Calculated properties

formula & space group & case & method & remark & result & experimental value \\
\hline
monoclinic Ir3Zn8 & C2/m & - & r²SCAN & - & bulk resistivity times mean free path along the axis where the product is largest 21.6 ×10⁻¹⁶ Ω m² & - \\
orthorhombic Gd2FeSbO7 & Imma & - & HSE & - & computed minimum direct band gap 3.61 eV; computed band gap including spin-orbit coupling 3.40 eV & Gd2FeSbO7 (cubic pyrochlore, Fd-3m): band gap = 2.15 eV (powder, UV-visible absorption) \\
InSbS4 & P2/m & -1.5% uniaxial strain along [010] & MACE-MPA-0+D3(BJ) (machine-learned potential) & doubtful: it relaxed to a cell whose proportions differ from the given one's by over 8% & lowest optical-branch frequency at the BZ center (negative for an imaginary mode) 74.69 cm^-1 & - \\
rhombohedral Cd2Hg3Te5 & R3m & - & Stillinger-Weber (force field) & - & lowest optical-branch frequency at the BZ center (negative for an imaginary mode) 23.64 cm^-1 & - \\
Ba4In2Te2S5 & P4/mbm & - & r2SCAN+rVV10 & - & energy above the ground-state hull 0.0 meV/atom; cohesion energy 4.46 eV atom⁻¹; mass per unit volume 5.13 g/cm3; E_form (SOC) -1.796 eV atom⁻¹ & - \\
orthorhombic NbGe2 & Fddd & - & r²SCAN & - & G 99 GPa; Young's modulus (Y) 242 GPa & - \\
orthorhombic Cs2RbTiBr6 & Pmmn & - & HSE & - & computed bandgap 2.55 eV & - \\
A15 Cr3Pt & Pm-3n & - & PBEsol+DMFT & - & long-time d-shell moment in the paramagnet (maximum over sites) 0.590 Bohr magnetons; maximum equal-time d-shell moment 2.136 Bohr magnetons; quasiparticle mass enhancement 1/Z 1.612 & - \\
Cu(111) on CdF2(111) (fluorite structure) & - & - & r2SCAN+rVV10 & this method failed a lab check: a work of adhesion's change between two substrates & interface separation energy 0.800 J m⁻²; interfacial work of adhesion (bounded above by 2γ of the metal) 0.803 J m⁻²; equilibrium wetting angle θeq 125 degrees & - \\
cubic Ca3ZnTe4 & P-43m & - & r2SCAN+rVV10 & - & highest piezoelectric coupling k² for thickness-longitudinal vibration 2.2 %; maximum longitudinal piezoelectric coefficient d33 17.3 pC/N; maximum longitudinal piezoelectric constant e33 0.25 C m⁻²; largest thin-film transverse piezoelectric coefficient e31,f 0.29 C m⁻²; maximum longitudinal piezoelectric voltage coefficient 243.6 mV m/N; maximum energy harvesting figure of merit e31,f²/ε 1.2 GPa & - \\
orthorhombic ErBiW2O9 & Pnma & structure from r2SCAN relaxation & HSE & 4f levels left out & computed bandgap 4.19 eV & - \\
ScGeTaO6 & P42nm & - & r²SCAN & - & electron–LO-phonon coupling constant αe 2.70; electron polaron stabilization energy 239 meV; polaronic electron mass 2.3 m0; hole polaron coupling constant (Froehlich alpha) 3.09; hole-polaron binding energy Eb 276 meV; m* (hole polaron) 3.7 m0 & - \\
P-1 Ca2V2O7(101) on P63mc CuI(11-20) & - & - & r2SCAN+rVV10 with HSE06 band edges & - & hole barrier from Ca2V2O7 into CuI -2.64 eV; electron barrier from CuI into Ca2V2O7 -0.73 eV & - \\
trigonal RbLiZnF6 & P312 & using the RbLiHgF6 cell parameters & r²SCAN & doubtful: a missing or small moment may come from starting with too little spin, or none & lowest optical-branch frequency at the BZ center (negative for an imaginary mode) 55.13 cm^-1 & - \\
monoclinic Pt2SnS6 & C2/m & - & r2SCAN+rVV10 & - & average on-site force constant of Pt 363 N/m; average on-site force constant of Sn 193 N/m; average on-site force constant of S 163 N/m & - \\
hexagonal Mg3IrPd2Sn3 & P-62m & - & r²SCAN & - & N(EF) 0.31 per eV per atom & - \\